When SnS (Pnma) at ambient pressure is measured, the heat capacity is 49.3 J/(mol K) (298 K) and the standard entropy is 77 J/(mol K) (298.15 K, evaluated compilation). When SnS (α, Pnma) at ambient pressure is measured, the linear thermal expansion coefficient is 14.1 10⁻⁶/K (300 K, average over axes). DFT-r2SCAN gives alpha-SnS in Pnma (at 3 GPa) a lowest q = 0 optical phonon frequency ν_opt (minus sign if imaginary) of 43.08 1/cm, an average linear CTE at 300 K of 9.351 ×10⁻⁶ K⁻¹, a Grüneisen constant γ at 300 K of 0.721, a Cp (300 K) of 47.44 J/(mol K) and a standard entropy at 298.15 K of 74.30 J/(mol K).
DFT-r2SCAN predicts that Al2SiSe in I-42d has a lowest q = 0 optical phonon frequency ν_opt (minus sign if imaginary) of 103.1 1/cm, an average linear CTE at 300 K of 4.894 ×10⁻⁶ K⁻¹, a Grüneisen constant γ at 300 K of 0.628, a Cp (300 K) of 86.96 J/(mol K) and a standard entropy at 298.15 K of 105.00 J/(mol K).
DFT-PBEsol predicts that Ba2MgTeO6 in Fm-3m has a lowest q = 0 optical phonon frequency ν_opt (minus sign if imaginary) of 122.7 1/cm, an orientationally averaged electronic relative permittivity ε_r,∞ of 4.096, an average linear CTE at 300 K of 11.48 ×10⁻⁶ K⁻¹, a Grüneisen constant γ at 300 K of 1.724, a Cp (300 K) of 204.2 J/(mol K) and a standard entropy at 298.15 K of 219.6 J/(mol K).
DFT-r2SCAN predicts that TaS (tantalum monosulfide) in P-6m2 has a lowest q = 0 optical phonon frequency ν_opt (minus sign if imaginary) of 339.1 1/cm, an average linear CTE at 300 K of 8.658 ×10⁻⁶ K⁻¹, a CTE perpendicular to c at 300 K of 3.976 ×10⁻⁶ K⁻¹, a linear thermal expansion coefficient parallel to the c axis at 300 K of 18.02 ×10⁻⁶ K⁻¹, a Grüneisen constant γ at 300 K of 2.207 and a Cp (300 K) of 46.10 J/(mol K).
PET-OMAD-S (machine-learned potential) gives beta-tellurium trioxide (TeO3) (at 2 GPa) a lowest q = 0 optical phonon frequency ν_opt (minus sign if imaginary) of 167.2 1/cm, an average linear CTE at 300 K of 8.762 ×10⁻⁶ K⁻¹, a CTE perpendicular to c at 300 K of 9.983 ×10⁻⁶ K⁻¹, a linear thermal expansion coefficient parallel to the c axis at 300 K of 6.320 ×10⁻⁶ K⁻¹, a Grüneisen constant γ at 300 K of 0.972 and a Cp (300 K) of 74.68 J/(mol K).
DFT-r2SCAN predicts that Ti4CN3 in Pmmm has a lowest q = 0 optical phonon frequency ν_opt (minus sign if imaginary) of 169.7 1/cm, an average linear CTE at 300 K of 6.533 ×10⁻⁶ K⁻¹, a Grüneisen constant γ at 300 K of 1.802, a Cp (300 K) of 146.96 J/(mol K) and a standard entropy at 298.15 K of 114.00 J/(mol K).
DFT-r2SCAN gives Mg2STe in I-42d a lowest q = 0 optical phonon frequency ν_opt (minus sign if imaginary) of 72.73 1/cm, an average linear CTE at 300 K of 5.337 ×10⁻⁶ K⁻¹, a Grüneisen constant γ at 300 K of 0.563, a Cp (300 K) of 91.08 J/(mol K) and a standard entropy at 298.15 K of 125.64 J/(mol K).
DFT-r2SCAN gives BiIrZr in F-43m a lowest q = 0 optical phonon frequency ν_opt (minus sign if imaginary) of 147.8 1/cm, an average linear CTE at 300 K of 7.113 ×10⁻⁶ K⁻¹, a Grüneisen constant γ at 300 K of 1.756, a Cp (300 K) of 72.60 J/(mol K) and a standard entropy at 298.15 K of 111.33 J/(mol K).
DFT-r2SCAN gives NiCu3 in Pmmm a lowest q = 0 optical phonon frequency ν_opt (minus sign if imaginary) of 128.4 1/cm, an average linear CTE at 300 K of 12.94 ×10⁻⁶ K⁻¹, a Grüneisen constant γ at 300 K of 1.977, a Cp (300 K) of 96.60 J/(mol K) and a standard entropy at 298.15 K of 120.64 J/(mol K).
DFT-r2SCAN gives Ag2BaS2 in P-3m1 a lowest q = 0 optical phonon frequency ν_opt (minus sign if imaginary) of 51.77 1/cm, an average linear CTE at 300 K of 22.15 ×10⁻⁶ K⁻¹, a CTE perpendicular to c at 300 K of 24.93 ×10⁻⁶ K⁻¹, a linear thermal expansion coefficient parallel to the c axis at 300 K of 16.59 ×10⁻⁶ K⁻¹, a Grüneisen constant γ at 300 K of 2.243 and a Cp (300 K) of 125.25 J/(mol K).
DFT-PBEsol predicts that Pt3Ag in Pmmm has a lowest q = 0 optical phonon frequency ν_opt (minus sign if imaginary) of 78.89 1/cm, an average linear CTE at 300 K of 9.514 ×10⁻⁶ K⁻¹, a Grüneisen constant γ at 300 K of 2.491, a Cp (300 K) of 102.00 J/(mol K) and a standard entropy at 298.15 K of 161.12 J/(mol K).
As measured, Pd2SrAs2 (I4/mmm) has a heat capacity of 124 J/(mol K) (300 K, relaxation calorimetry). DFT-r2SCAN gives Pd2SrAs2 in I4/mmm a lowest q = 0 optical phonon frequency ν_opt (minus sign if imaginary) of 31.22 1/cm, an average linear CTE at 300 K of 18.58 ×10⁻⁶ K⁻¹, a Grüneisen constant γ at 300 K of 2.439, a Cp (300 K) of 127.25 J/(mol K) and a standard entropy at 298.15 K of 213.95 J/(mol K).